the Hubbard-I limit (on PBEsol, with multiplets scaled to measurement) gives NaEuAlNbO6 in Cm a Hubbard-I lanthanide valency of 3 and an energy to transfer an electron from the filled bands into the 4f shell of 2.5 eV.